Within r²SCAN+U, MnIn2HfO6 [R3] is found to have a T_N of 3.7 K, a mean-field estimate of the ordering temperature of 4.4 K, a Curie–Weiss θ of -1.6 K, a magnon bandwidth of 0.53 meV, a maximum spin wave speed c_max of 0.23 km s⁻¹ and a smallest spin wave velocity of 0.19 km s⁻¹.
Within r²SCAN, lanthanum manganese aluminum oxide (La2MnAlO6) [P4/mmm, tetragonal] is found to have a T_N of 267 K, a mean-field estimate of the ordering temperature of 582 K and a Curie–Weiss θ of 580 K.
Within r²SCAN+U, barium manganese hafnium oxide (Ba2MnHfO6) [Fm-3m, cubic] is found to have a T_N of 6.1 K, a mean-field estimate of the ordering temperature of 18 K, a Curie–Weiss θ of -79 K, a magnon bandwidth of 8.4 meV, a maximum spin wave speed c_max of 5.9 km s⁻¹ and a smallest spin wave velocity of 1.3 km s⁻¹.
lithium actinium chromium oxide (LiAc3Cr2O9) [C2, monoclinic] was studied in r²SCAN+U (remark: Some of its fitted couplings may be false, so none of these values can be relied on), where its T_N equals 55 K, its mean-field estimate of the ordering temperature equals 78 K, its Curie–Weiss θ equals -7.0 K, its magnon bandwidth equals 32 meV, its maximum spin wave speed c_max equals 7.5 km s⁻¹ and its smallest spin wave velocity equals 4.5 km s⁻¹.
potassium strontium osmium oxide (K2SrOsO5) [Immm, orthorhombic] was studied in r²SCAN, where its T_N equals 71 K, its mean-field estimate of the ordering temperature equals 509 K, its Curie–Weiss θ equals -470 K, its magnon bandwidth equals 178 meV and its maximum spin wave speed c_max equals 100 km s⁻¹.
Within r²SCAN+U+rVV10, TlCoVCl6 [C2] is found to have a T_N of 6.8 K, a mean-field estimate of the ordering temperature of 17 K, a Curie–Weiss θ of -14 K, a magnon bandwidth of 4.5 meV, a maximum spin wave speed c_max of 1.4 km s⁻¹ and a smallest spin wave velocity of 0.60 km s⁻¹.
Within r²SCAN+U, K3Co2Cl2F5 [Imm2, orthorhombic] is found to have a T_N of 71 K, a mean-field estimate of the ordering temperature of 138 K, a Curie–Weiss θ of -146 K, a magnon bandwidth of 24 meV and a maximum spin wave speed c_max of 9.5 km s⁻¹.
Within r²SCAN, CrSbSe [P2_1/c, monoclinic] is found to have a T_N of 173 K, a mean-field estimate of the ordering temperature of 241 K, a Curie–Weiss θ of 176 K, a magnon bandwidth of 88 meV, a maximum spin wave speed c_max of 7.9 km s⁻¹ and a smallest spin wave velocity of 4.3 km s⁻¹.
Within r²SCAN, lithium palladium aluminum fluoride (LiPdAlF6) [P-31c, trigonal] is found to have a T_N of 26 K, a mean-field estimate of the ordering temperature of 34 K, a Curie–Weiss θ of -30 K, a magnon bandwidth of 8.9 meV, a maximum spin wave speed c_max of 5.7 km s⁻¹ and a smallest spin wave velocity of 4.5 km s⁻¹.
Within r²SCAN+U, magnesium vanadium oxide (MgVO3) [Pnma, orthorhombic] is found to have a T_N of 102 K, a mean-field estimate of the ordering temperature of 152 K, a Curie–Weiss θ of 46 K, a magnon bandwidth of 128 meV, a maximum spin wave speed c_max of 15 km s⁻¹ and a smallest spin wave velocity of 12 km s⁻¹. Experiment gives MgVO3 (Cmc21) a Néel temperature of 5.2 K (give or take 0.5, by electron spin resonance and susceptibility).
Within r²SCAN+U, chromium(II) diphosphate (Cr2P2O7) [C2/m, monoclinic] is found to have a T_N of 25 K, a mean-field estimate of the ordering temperature of 45 K, a Curie–Weiss θ of -15 K, a magnon bandwidth of 6.9 meV, a maximum spin wave speed c_max of 2.2 km s⁻¹ and a smallest spin wave velocity of 0.93 km s⁻¹.
Within r²SCAN+U, ZnNi3B4O10 [P1, triclinic] is found to have a T_N of 31 K, a mean-field estimate of the ordering temperature of 46 K, a Curie–Weiss θ of 22 K, a magnon bandwidth of 17 meV, a maximum spin wave speed c_max of 2.1 km s⁻¹ and a smallest spin wave velocity of 1.5 km s⁻¹.
Within r²SCAN+U, WO(PO4) [C2/c, monoclinic] is found to have a T_N of 36 K, a mean-field estimate of the ordering temperature of 51 K, a Curie–Weiss θ of -9.8 K, a magnon bandwidth of 37 meV, a maximum spin wave speed c_max of 9.4 km s⁻¹ and a smallest spin wave velocity of 6.6 km s⁻¹.
Within r²SCAN+rVV10, RbIrHCl6 [Pm, monoclinic] is found to have a T_N of 49 K, a mean-field estimate of the ordering temperature of 106 K, a Curie–Weiss θ of -104 K, a magnon bandwidth of 56 meV, a maximum spin wave speed c_max of 43 km s⁻¹ and a smallest spin wave velocity of 2.1 km s⁻¹.
Within r²SCAN, Zn2MnSe3 [Cc] is found to have a T_N of 32 K, a mean-field estimate of the ordering temperature of 164 K, a Curie–Weiss θ of -175 K, a magnon bandwidth of 18 meV and a maximum spin wave speed c_max of 9.6 km s⁻¹.